First-principles data

We ran rev-vdW-DF2 on hexagonal SnNaN (P63mc) and found that its formation energy is -0.2 eV per atom. We ran GFN1-xTB (tight binding) on tetragonal SnGeSi4 (I-4m2) (ε_biax = +3% in the (001) plane) and found that its volume is 24 Å³ per atom. When tetragonal Mo3Ta (P4/mmm) is calculated with PET-OMat-S (machine-learned potential), the formation energy is -0.1 eV per atom. We ran r²SCAN+rVV10 on rhombohedral FeI3 (iron(III) iodide) (R-3) and found that its largest atomic moment is 3.81 μB, its magnetisation is 0.00 T and its lead of parallel spins over the best other order is -21 meV per magnetic atom. When BN (hexagonal (layered), P63/mmc) is measured, the smallest direct gap is 6.42 eV (film, 300 K, photocurrent excitation spectroscopy). When c-boron nitride (uniaxial strain ∥ [110]: +1.2%) is calculated with TPSS, the computed smallest direct gap is 8.982 eV. In experiments on AgInO2 (3-layer polytype, R-3m) at ambient pressure, the band gap is 2.1 eV (powder, diffuse reflectance). When delafossite silver indium oxide (under 10 GPa pressure) is calculated with LDA, the computed band gap is 0.4 eV. We ran r²SCAN on BaSnF6 (R-3) and found that its bulk modulus is 43 GPa. We ran r²SCAN+rVV10 on tetragonal FeKN (P4/nmm) and found that its largest atomic moment is 2.65 μB, its magnetisation is 0.00 T, its size of the spin polarisation at Fermi level is 0.0 % and its lead of parallel spins over the best other order is -292.8 meV per magnetic atom. As measured, bulk GaP (F-43m) has a band gap of 2.26 eV (approximate). When a (110) slab of GaP (gallium phosphide) (5.8-Å-thick slab) is calculated with HSE06@PBE, the computed band gap is 1.1 eV. We ran r²SCAN+rVV10 on NaGeCl3 (R3c) and found that its mass of the electrons' large polaron is 1.434 mₑ, its mass of the holes' large polaron is 0.932 mₑ, its Fröhlich coupling α of the electrons is 3.52, its binding of the electrons' large polaron is 106.3 meV, its Fröhlich coupling α of the holes is 3.01 and its binding of the holes' large polaron is 90.4 meV. When Ti2Co (Fd-3m) is calculated with r²SCAN, the largest atomic moment is 0.83 μB, the magnetisation is 0.00 T, the size of the spin polarisation at Fermi level is 0.0 % and the lead of parallel spins over the best other order is -14 meV per magnetic atom. When BaBe2N2 (I4/mcm) is calculated with HSE06, the computed band gap is 2.3 eV. When tetragonal ordered K0.5Li0.5HS (P-4m2) is calculated with RPBE+D3, the computed smallest direct gap is 3.160 eV. Experiment gives C (Fd-3m) at ambient pressure a volume of 5.67 Å³/atom (303 K, diffraction). When C (Fd-3m) (at 20 GPa) is calculated with PBEsol, the volume is 5 Å³ per atom. We ran PBEsol on monoclinic PbSnCSi (Pm) (superlattice period 2 + 2) and found that its volume is 22 Å³ per atom. We ran PET-MAD-S 1.6+D3(BJ) (machine-learned potential) on a sheet of Hf3TiS8 (P2/m) (2 layers) and found that its cleavage energy is 0.4 J/m². We ran r²SCAN on orthorhombic UBC (uranium borocarbide) (Cmcm) and found that its largest atomic moment is 1.00 μB and its size of the spin polarisation at Fermi level is 0.0 %. When cubic rubidium sulfide (under 6 GPa pressure) is calculated with GW (G0W0 from PBE), the computed band gap is 4.0 eV. When double perovskite ReBa2NaO6 is calculated with r²SCAN, the bulk modulus is 94 GPa. We ran r²SCAN, of the electrons alone, at long wavelengths on monoclinic W7Ba5Rb4O28 (P2) and found that its refractive index is 1.706 and its birefringence is 0.012. We ran r²SCAN on triclinic Al2LiSiBr11 (P1) and found that its computed band gap is 4.7 eV. We ran PET-OMAD-S (machine-learned potential) on CaF2-type platinum dialuminide (+4.5% biaxial strain parallel to (110), zero out-of-plane strain) and found that its lowest optical phonon at the zone centre (negative if imaginary) is 186.1 cm⁻¹. When tetragonal InScLaN3 (I4mm) is calculated with PET-MAD-S 1.6 (machine-learned potential), the formation energy is -1.1 eV per atom. We ran r²SCAN+rVV10 on monoclinic BiNaO2 (C2/c) and found that its density is 7.25 g/cm³, its energy above competing phases is -34 meV/atom and its cohesive energy is 3.87 eV/atom. When Mn2B (I4/mcm) is measured, the volume is 9.29 Å³/atom (diffraction). We ran LDA on tetragonal Mn2B (dimanganese boride) (I4/mcm) and found that its volume is 8 Å³ per atom. We ran r²SCAN on AgBa2PF2 (P63/mmc) and found that its computed band gap is 1.2 eV. We ran WC on Ta substituting for Nb in Nb (Im-3m) (1 in 32) and found that its density of states within about 0.4 eV of the Fermi level is 1.387 states/eV per atom. When alabandite (manganese sulfide) is calculated with HSE06, the computed band gap is 2.9 eV. We ran HSE06 on CsClO4 (P4/nmm) and found that its computed band gap is 7.6 eV. We ran r²SCAN on WSe2, doped with 10^18 cm⁻³ As, grown at 1000 °C with anion share 0.1 and found that its log10 of the holes per cm³ is 17.72, its acceptor level is 0.0903 eV and its supersaturation is -0.752 eV. When tetragonal MnCl2 (manganese(II) chloride) (P42/mnm) (transition: Néel) is calculated with r²SCAN+U fit to orders, mean field, the mean-field Néel temperature by the fit to orders is 122 K. When Si2TeSe3 (C2) is calculated with r²SCAN, the volume is 29 Å³ per atom.